Computed values

Q: What does RPBE give for Cs1 Ge1 S5 Ta1(011) surface (P-1, no. 2) (remark: relaxed again to a b axis 13% longer than its try's)?
A: The DFT-RPBE adsorption energy E_ads of H is 0.58 eV.

Task: estimate the DFT (r2SCAN) result for Bi4 O7 (P-1, no. 2).
Answer: r²SCAN bandgap excluding SOC 1.53 eV
When it is measured, the band gap is 1.82 eV (powder, UV-vis diffuse reflectance).

Task: estimate the DFT (r2SCAN) result for Zr2Ag (I4/mmm).
Answer: reflectivity (450 nm) 62 %, reflectivity (550 nm) 56 %, reflectivity (633 nm) 58 % and reflectivity (650 nm) 58 %

Q: What does r2SCAN+U+rVV10 give for Br6 Co1 K1 Sc1 (C2, no. 5)?
A: The calculated band gap E_g is 2.96 eV.

Q: What does DFT-PBEsol give for ordered Cd0.2Zn0.8Te0.8S0.2 (I-4, no. 82)?
A: The V/N is 27.0 Å³/atom.

Task: estimate the DFT (r2SCAN) result for Mo3 Ta3 W2 (Pmmm, no. 47) (-1% biaxial strain parallel to (001)).
Answer: density of states within about 0.2 eV of the Fermi energy 0.483 states/eV per atom, elastic strain energy 5.161 meV/atom and mean in-plane stress (negative in compression) -4.942 GPa

Task: estimate the HSE06, with r2SCAN's spin-orbit correction result for ordered Mg0.5Zn0.5GeAs2 (I-4, no. 82) (light: sun, lifetime: 1, gap: HSE06, bands: semilocal).
Answer: calculated absorber band gap in the cell 1.15 eV

Task: estimate the DFT (r2SCAN) result for Mo1 O12 Y6 (R-3, no. 148).
Answer: elastic stiffness constant C15 7.6 GPa

Task: estimate the DFT (r2SCAN) result for C15 PrNi2.
Answer: bulk elastic modulus 116 GPa

Task: estimate the DFT (r2SCAN) result for Au3 Mg4 Pd2 (C2/m, no. 12).
Answer: plasma frequency ω_p 6.42 eV, root mean square (RMS) electron velocity on the Fermi surface 10.3 ×10⁵ m/s, electrical resistivity times electron MFP 12.7 ×10⁻¹⁶ Ω m², ħω_p,min 5.89 eV, plasma frequency along the direction where it is highest 7.06 eV and ρ_0λ along the best axis 10.7 ×10⁻¹⁶ Ω m²

Task: estimate the DFT (r2SCAN) result for Nb1 O8 Rb1 V2 (Pnma, no. 62).
Answer: V/N 15.8 Å³/atom

Q: What does DFT-PBEsol give for ordered Sn0.2Si0.8 (Imm2, no. 44)?
A: The bulk elastic modulus is 78 GPa.

Q: What does DFT (r2SCAN) give for SrMg2In4 (I4/mmm)?
A: The Re ε_r at 633 nm wavelength is -15 and the imaginary dielectric function ε_2(633 nm) is 27.

Task: estimate the DFT (r2SCAN) result for Pt2 Re1 Rh2 (I4/mmm, no. 139).
Answer: V/N 14.5 Å³/atom

Task: estimate the r2SCAN+U result for Mo1 O6 Sr2 V1 (Fmm2, no. 42).
Answer: formation energy -2.79 eV per atom

Task: estimate the DFT (r2SCAN) result for Au5 Ga1 Pd6 (Immm, no. 71).
Answer: per-atom electron population of the occupied Ga(4p) states 2.0 and centre of gravity of the occupied Ga 4p states with respect to the Fermi energy -3.97 eV

Q: What does r2SCAN+U give for Ba3 Co1 O9 Ru2 (P-3m1, no. 164) (at 600 kelvin)?
A: The third-order anharmonic force in classically sampled thermal configurations as a percent of the harmonic force is 24, the percent of heat-carrying phonon scattering due to four-phonon processes is 9 and the coherence contribution to lattice thermal conductivity in percent is 17.

Task: estimate the DFT (r2SCAN) result for Ru3Ge2 (P21/m).
Answer: calculated density 10.89 g/cm³, signed distance to the hull of all other phases (positive above) 69 meV/atom, cohesive energy (E_coh) 5.48 eV per atom and density of states at the Fermi level 0.36 per eV per atom

Q: What does DFT (r2SCAN) give for Fe5CoRh2 (I4/mmm)?
A: The Re ε_r at 633 nm wavelength is 4.4 and the imaginary dielectric function ε_2(633 nm) is 23.

Q: What does DFT (r2SCAN) give for Zr3CTe3 (P21/m)?
A: The zz component of the C electric-field-gradient tensor in its principal axis system is -0.63 ×10²¹ V/m² and the EFG asymmetry (C) is 0.14.

Q: What does DFT (r2SCAN) give for In2 P1 Pt8 (P4/mmm, no. 123)?
A: The Re ε_r at 633 nm wavelength is -4.5 and the imaginary dielectric function ε_2(633 nm) is 34.

Q: What does a hybrid's calculation of manganese's light (HSE06 ΔSCF on r2SCAN+U's structure, scaled to measurement) give for Mg5S6 (R-3m)?
A: The E_em(Mn²⁺) is 1.9 eV.

Q: What does r2SCAN + spin-orbit coupling give for Ag1 Cd1 Cu1 Si1 Te4 (I-4, no. 82) (remark: The undoped crystal's own electrons and holes change the coefficient by 10 μV/K or more up to 10¹⁸ per cm³ at 600 K and up to 10¹⁹ at 900 K, and the second set's often at heavier doping and lower temperature too. Those values, of which some even have their sign reversed, hang on the gap, and on giving electrons and holes the same relaxation time. r2SCAN usually makes a gap too narrow. HSE06 gives these bands a gap of 0.96 eV)?
A: The Seebeck coefficient S_a of the undoped material at 300 K is -574 uV/K, the Seebeck coefficient S_a of the undoped material at 600 K is -294 uV/K, the Seebeck coefficient S_a of the undoped material at 900 K is -204 uV/K, the intrinsic S_cc(300 K) is -528 uV/K, the intrinsic S_cc(600 K) is -219 uV/K and the intrinsic S_cc(900 K) is -121 uV/K.

Q: What does hybrid DFT (HSE06) give for ordered Mg0.4Hg0.2Zn0.4Se (I-4m2, no. 119)?
A: The calculated E_g (direct) is 1.92 eV, the calculated band gap in the presence of spin-orbit coupling is 1.81 eV and the calculated spin-orbit-corrected direct band-gap energy is 1.81 eV.

Q: What does EAM (force field) give for Pd1 Pt3 (I4/mmm, no. 139) (+1.5% biaxial strain parallel to (001))?
A: The elastic strain energy is 4.448 meV/atom and the mean in-plane stress (negative in compression) is 3.047 GPa.

Q: What does r2SCAN with HSE06 band edges give for V_Cd in Cd1 Ga1 P1 S1 (R3m, no. 160) (remark: further charges may be stable)?
A: The trap level E_t − E_v (-1/-2) is 1.15 eV and the trap depth E_c − E_t (-1/-2) is 0.98 eV.

Task: estimate the DFT (r2SCAN) result for tetragonal YOF.
Answer: rate of change of the band gap with pressure -8.1 meV/GPa, calculated dE_g/d ln V 0.74 eV, calculated hydrostatic deformation potential of the lowest direct gap (dE/d ln V) 0.66 eV and bulk modulus B 91.7 GPa

Q: What does r2SCAN+rVV10 shifted to the HSE06 gap give for VOF3 (Pc)?
A: The long-wavelength refractive index is 1.89, the ion-clamped dielectric constant is 3.57, the refractive index at 589 nm is 1.94, the birefringence Δn at long wavelengths is 0.090, the optical anisotropy Δn (589 nm) is 0.103 and the Abbe number is 23.

Q: What does DFT (r2SCAN) give for CaTa2O6 (Pmc21)?
A: The calculated density is 7.12 g/cm³, the signed distance to the hull of all other phases (positive above) is 28 meV/atom and the cohesive energy (E_coh) is 7.16 eV per atom.

Q: What does TM give for Hf substituting for Ir in Ca5Ir3O12 (P-62m) (1 in 6)?
A: The density of states within about 0.4 eV of the Fermi energy is 0.558 states/eV per atom.

Q: What does DFT (r2SCAN) give for G-phase Sc6Ni16Ge7?
A: The V/N is 13.3 Å³/atom.

Q: What does DFT (r2SCAN) give for Cu1 Ga1 Hf4 (P4/mcc, no. 124)?
A: The V/N is 19.1 Å³/atom.